Computed values

Formula, Space group, Case, Method, Remark, Result, measured
ZnTl2SnAs4, I-42m, on the lattice of ZnTl2SnP4, MACE-MPA-0 (machine-learned potential), -, lowest optical-branch frequency at the BZ center (negative for an imaginary mode) 14.28 cm⁻¹, -
orthorhombic Si2CGe, "Pmn2_1, No. 31", +2.4% uniaxial strain along [010], PET-OMat-S (machine-learned potential), -, cell volume per atom 15.1 Å^3/atom, -
cubic LaScGa2, "Fm-3m, No. 225", -, PET-OMAD-S (machine-learned potential), -, bulk modulus K 68 GPa, -
triclinic Bi2FeTiO6, "P1, No. 1", -, r²SCAN+U, -, C45 -5.4 GPa; C46 -6.9 GPa; C56 -16.3 GPa, -
film of SrO on GaN, -, -, r²SCAN with hybrid band edges, a learned potential made the glass, barrier height for holes going from the semiconductor to the insulator 0.114 eV, -
rhombohedral Ir3PtAg, "R3m, No. 160", at 2.5 GPa, DFT (PBEsol), -, cell volume per atom 14.6 Å^3/atom, -
monoclinic Na2BeGeO4, "P2_1/c, No. 14", at 300 K, r2SCAN meta-GGA, -, cutoff frequency for 50% of the phonon heat transport 65 cm⁻¹; cutoff frequency for 90% of the phonon heat transport 186 cm⁻¹, -
orthorhombic Au3Ga2Bi, "Pmmn, No. 59", -, r2SCAN meta-GGA, -, shear modulus 25.2 GPa; Young's modulus 68.7 GPa; transverse contraction ratio 0.36; calculated density 12.5 g/cm3; bulk modulus 78.5 GPa; universal elastic anisotropy (AU) 1.3, -
Au5Zn4Ga, P4/mmm, -, r2SCAN meta-GGA, -, width of the energy range where the principal components of Re ε differ in sign 0.00 eV; average imaginary part of the interband relative permittivity (800–2500 nm) 31, -
monoclinic ZnSnP4O12, "C2/c, No. 15", -, r2SCAN meta-GGA, -, C44 23.3 GPa; C55 37.7 GPa; C66 26.4 GPa; C15 -3.9 GPa; C25 -9.3 GPa; C35 3.2 GPa, -
tetragonal IrCu3, "P4/nmm, No. 129", -, r2SCAN meta-GGA, -, R(450 nm) 66 %; R(550 nm) 67 %; R(633 nm) 69 %; R(650 nm) 69 %, -
orthorhombic LiTl2Cl3, "Pnma, No. 62", -, r²SCAN+rVV10, -, ΔE_hull 24 meV per atom; atomisation energy per atom 3.20 eV/atom; calculated density 5.39 g/cm3; energy of formation including the spin-orbit interaction -1.434 eV/atom, -
cubic ReO3, -, +1.5% uniaxial strain along [111], r²SCAN+D3(BJ)-ATM, -, density of states N(E) averaged over approximately EF ± 0.2 eV 0.216 states/eV per atom; average Fermi velocity 8.849 10⁵ m/s; directionally averaged bare plasma frequency 5.851 eV; intraband plasma frequency ωp (E ∥ ab) 5.817 eV; unscreened plasma frequency along c 5.919 eV; direction-averaged ρλ 13.01 10⁻¹⁶ Ω m², "ReO3 (Pm-3m): plasma energy 5.5 eV (by Drude analysis of optical data, on a bulk sample); unstrained ReO3 (Pm-3m): plasma energy 5.5 eV"
orthorhombic LaY2Ga4, "Immm, No. 71", -, r2SCAN meta-GGA, -, "absorption cross section per particle volume (C_abs/V) for a small sphere immersed in water, 400 to 700 nm 16 μm²/μm³; absorption cross section per particle volume (C_abs/V) for a small sphere immersed in water, 700 to 1350 nm 6.1 μm²/μm³", -
HP2-SiS2, -, "substitutional Mn impurity at the Si site (Mn_Si), site 4e at 0.2 0.13 0.66", r²SCAN with HSE06 band edges, further charges may be stable, zero-phonon line (ZPL) for electron capture at q = 0 2.12 eV; reorganisation energy λ for electron capture by a centre of charge 0 0.53 eV; mean phonon energy ħω for electron capture at q = 0 42 meV; emission maximum assuming radiative electron capture by a center of charge 0 1.58 eV, -
tetragonal Sc5Co2RhIn2, "P4/mbm, No. 127", -, r2SCAN meta-GGA, -, maximum sphere-projected spin moment 0.74 μ_B; mean spin splitting ⟨ΔEs⟩ of the filled bands (topmost 1 eV) 0.039 eV; avg. spin splitting (CBM to CBM + 1 eV) 0.023 eV; energy change from the most favourable altermagnetic order to the most favourable competing order 0.1 meV per magnetic atom, -
rhombohedral Na2MgHgF6, "R3, No. 146", -0.5% uniaxial strain along [1-100], DFT-LDA, -, cell volume per atom 12.6 Å^3/atom, -
Cu2ZnSnSe4(100) [I-4]/KI(100) [Fm-3m] interface, -, -, r²SCAN+rVV10, -, ideal work of separation (W_sep) 0.16 J/m^2; shortest interfacial contact distance 3.37 Å; interfacial dipole energy 0.14 eV, -
orthorhombic Ce2PuN4, "Pbam, No. 55", -, r2SCAN meta-GGA, -, mean Bader charge on cerium atoms 1.99 e; mean Bader charge on plutonium atoms 2.11 e; mean Bader charge on nitrogen atoms -1.52 e, -
rhombohedral TlSmS2, "R-3m, No. 166", -, r²SCAN+rVV10, -, rms atomic displacement of thallium per Cartesian direction at 298 K 0.149 Å; rms atomic displacement of samarium per Cartesian direction at 298 K 0.091 Å; rms atomic displacement of sulfur per Cartesian direction at 298 K 0.097 Å, -
tetragonal GeS2, "I-42d, No. 122", -, r2SCAN meta-GGA, -, CBM shift per unit temperature at room temperature excluding lattice expansion -0.74 meV/K; ZPR_c at fixed lattice constants -170 meV; CB edge energy shift ΔEc at room temperature excluding lattice expansion -309 meV, -
marcasite CrSb2, -, -, r2SCAN meta-GGA, -, C11 127 GPa; C12 35.0 GPa; C13 47.2 GPa; C22 145 GPa; C23 26.2 GPa; C33 116 GPa, -
Ge2TeSe, Pm, "Ga on Ge's site, site 1a at 0 0 0", r²SCAN+rVV10 with HSE06 band edges, -, charge-state transition level (-/0) referenced to the VBM 0.00 eV; charge-state transition level (-/0) under the CBM 0.20 eV, -
melt-quenched amorphous Si0.71Al0.29OxNy (N/(N+O) = 0.37), -, -, r2SCAN meta-GGA, a learned potential made the glass, formation energy per atom -2.181 eV/atom, -
hexagonal AuZn15, "P-6m2, No. 187", -, r2SCAN meta-GGA, -, bare conduction-electron plasma energy Ep 6.97 eV; smallest principal value of unscreened ħω_p 6.60 eV; lowest bulk plasmon energy 12.22 eV; negative of the ratio of the real to the imaginary part of the permittivity at 633 nm 0.48; solar absorptance of an opaque sample 22 %; visible light transmittance of a 10 nm film 7 %, -
orthorhombic YCuO3, "Pbcm, No. 57", -, r²SCAN with spin–orbit coupling, "The undoped crystal's own electrons and holes change the coefficient by 10 μV/K or more up to 10¹⁸ per cm³ at 900 K, and the second set's often at heavier doping and lower temperature too. Those values hang on the gap, and on giving electrons and holes the same relaxation time. r2SCAN usually makes a gap too narrow", intrinsic carrier concentration ni at T = 900 K 3.6e+17 per cm³, -
trigonal NaCaLaF6, "P3, No. 143", -, r²SCAN shifted to the HSE06 gap, -, "real part of the refractive index at 589 nm with the electric field perpendicular to c 1.50; n (E ∥ c, λ = 589 nm) 1.51", -
hexagonal Nb2VCo3, "P6_3/mmc, No. 194", -, r²SCAN with spin–orbit coupling, -, V orbital moment for magnetization along the a axis -0.007 μ_B; Co orbital moment for magnetization along the a axis 0.053 μ_B; μ_orb of Nb (spins ∥ [120]) 0.000 μ_B; μ_orb of V (spins ∥ [120]) -0.008 μ_B; μ_orb of Co (spins ∥ [120]) 0.049 μ_B, -
orthorhombic Lu2S2Te, "Immm, No. 71", -, MACE-MPA-0 (machine-learned potential), -, bulk modulus K 44 GPa, -
V2Sn, I4/mmm, +2% biaxial strain in the (100) plane, DFT (PBEsol), -, lowest optical-branch frequency at the BZ center (negative for an imaginary mode) 165.2 cm⁻¹, -
orthorhombic BaSiN2, "Cmce, No. 64", Si vacancy (V_Si), r²SCAN with HSE06 band edges, -, charge-state transition level (3+/4+) referenced to the VBM 0.55 eV; charge-state transition level (3+/4+) under the CBM 3.58 eV; charge-state transition level (0/+) referenced to the VBM 1.65 eV; charge-state transition level (0/+) under the CBM 2.47 eV; charge-state transition level (3-/0) referenced to the VBM 1.73 eV; charge-state transition level (3-/0) under the CBM 2.40 eV, -
C22H13F, P21, -, r²SCAN with spin–orbit coupling, -, hole-band spin splitting 0.00 meV; conduction-band spin splitting Δc 0.00 meV, -